copper zinc titanium selenide (Cu2ZnTiSe4) (I-42m)
functional: r2SCAN
density: 5.26 g/cm³
cohesive energy: 3.72 eV/atom

cesium telluride (Cs2Te) (P4_2/mnm), spin-unpolarized
functional: PBE
formation energy: -0.95 eV/atom
observed: Cs2Te (Pnma): formation enthalpy = -361.42 kJ/mol (solution calorimetry)

LiZnP (F-43m), -1.5% uniaxial strain along [111]
functional: PBEsol
volume: 15.2 Å³/atom
observed: unstrained LiZnP (F-43m): volume = 16.08 Å³/atom (diffraction)

cadmium nickel fluoride (CdNi2F6) (P4_2/mnm)
functional: r2SCAN+U
shear modulus: 30 GPa
Young's modulus: 81 GPa

cubic barium chloride
functional: PET-OMAD-S (machine-learned potential)
volume: 31.7 Å³/atom
observed: volume = 32.95 Å³/atom (diffraction)

potassium dichloroiodate (KICl2) (R-3m)
functional: HSE06
theoretical least direct gap: 3.28 eV

lanthanum orthoantimonate (LaSbO4) (P2/c)
functional: r2SCAN
bulk modulus: 130 GPa

carbon-doped GaAs with a dopant concentration of 10^16.1 cm⁻³, annealed at 400 °C after growth at 500 °C, an anion share of 0.2 and a hydrogen pressure of 10^−1 bar
functional: VASP (PBEsol)
log10 of the holes per cm³: 16.50
log10 of the solubility per cm³: 10.78
supersaturation: 0.817 eV

palladium sulfite (PdSO3) (P2_1/m)
functional: r2SCAN+rVV10
free path beyond which half of the heat is carried at 300 K by the Boltzmann equation in r2SCAN: 19.6 nm
mean lattice thermal conductivity with one isotope of each element at 300 K by the Boltzmann equation in r2SCAN: 5.61 W/(m K)
share of the heat-carrying phonons' scattering that is by four-phonon collisions at 300 K by the Boltzmann equation in r2SCAN: 35 %
lattice thermal conductivity in r2SCAN with dispersion forces at 300 K in the best direction: 9.3 W/(m K)

cadmium hafnium titanium oxide (Cd2HfTiO6) (R3)
functional: an optimally tuned hybrid (PBE-based, with a spin-orbit correction)
theoretical excess of the least direct gap over the band gap, by the optimally tuned hybrid: 0.00 eV

sodium strontium lead telluride (Na2SrPb2Te4) (R-3m)
functional: r2SCAN
volume: 34.6 Å³/atom

Ba3Ti2SnO9 (Cmmm), at 10 GPa
functional: PBE
theoretical smallest direct gap: 2.491 eV

rubidium potassium oxide (RbKO) (Pnma)
functional: r2SCAN+rVV10
formation energy: -1.17 eV/atom

germanium triphosphide (GeP3) (R-3m)
functional: r2SCAN
density of states within about 0.2 eV of the Fermi level: 0.211 states/eV per atom

zinc-blende GaAs (F-43m), +0.75% shear strain between [110] and [001]
functional: PBEsol
lowest optical phonon at the zone centre (negative if imaginary): 266.7 cm⁻¹
mean lattice thermal conductivity at 300 K: 36.01 W/(m K)
mean lattice thermal conductivity at 300 K with a single isotope of each element: 36.75 W/(m K)
observed: unstrained GaAs (F-43m): thermal conductivity = 46 W/(m K) (typical value)

strontium mercury fluoride (SrHgF4) (I4_1/amd)
functional: r2SCAN+rVV10
density: 6.73 g/cm³
energy above competing phases: 10 meV/atom
cohesive energy: 4.00 eV/atom